PbRbS$_{2}$Tl [#11] by DFT-HSE06 → calculated direct gap E$_{g}$^dir 1.60 eV
F$_{2}$NaO$_{2}$Ru [#109] by DFT-r2SCAN → calculated direct gap E$_{g}$^dir 0.65 eV
H$_{18}$Mg$_{8}$Os$_{3}$Si [#221] by DFT-HSE06 → calculated direct gap E$_{g}$^dir 3.59 eV
tetragonal spinel CaMn$_{2}$O$_{4}$ by r²SCAN+U → calculated direct gap E$_{g}$^dir 1.98 eV
BrF$_{2}$Mo [#141] by r²SCAN+U → calculated direct gap E$_{g}$^dir 3.33 eV
O$_{3}$SrTe [#160] by DFT-HSE06 → calculated direct gap E$_{g}$^dir 2.31 eV
Rb$_{2}$Ru$_{3}$Te$_{6}$Ti$_{3}$ [#174] by DFT-HSE06 → calculated direct gap E$_{g}$^dir 0.64 eV
enargite AsCu$_{3}$S$_{4}$ by DFT-r2SCAN → calculated direct gap E$_{g}$^dir 0.16 eV; vs lab value: smallest direct gap = 1.44 eV (optical and photocurrent spectra)
CsBaBi [P4/nmm] by DFT-HSE06 → calculated direct gap E$_{g}$^dir 1.16 eV
BiLiTe$_{2}$ [#166] by DFT-HSE06 → calculated direct gap E$_{g}$^dir 1.62 eV, ρ$_{calc}$ 6.67 g/cm³, formation energy with respect to competing phases 18 meV atom⁻¹
Bi$_{2}$ClLaO$_{4}$ [#123] by HSE06+D3 → calculated direct gap E$_{g}$^dir 2.69 eV, calculated E$_{g}$ (with SOC) 1.96 eV, ρ$_{calc}$ 8.02 g/cm³, formation energy with respect to competing phases -51 meV atom⁻¹; vs lab value: Bi2ClLaO4 (P21/c): band gap = 2.79 eV (powder, optical absorption edge)
Rb2SnTeO6 [P-31c] by DFT-HSE06 → calculated direct gap E$_{g}$^dir 4.42 eV
AsO$_{6}$SbTl$_{2}$ [#163] by DFT-HSE06 → calculated direct gap E$_{g}$^dir 3.40 eV
GaO$_{6}$Pb$_{2}$Ta [#225], non-spin-polarized by DFT-r2SCAN → calculated direct gap E$_{g}$^dir 3.24 eV
Li4ScTaN4 [P2/m] by DFT-HSE06 → calculated direct gap E$_{g}$^dir 2.24 eV
F$_{6}$Mg$_{2}$Pb [#123] by DFT-HSE06 → calculated direct gap E$_{g}$^dir 6.73 eV, ρ$_{calc}$ 4.88 g/cm³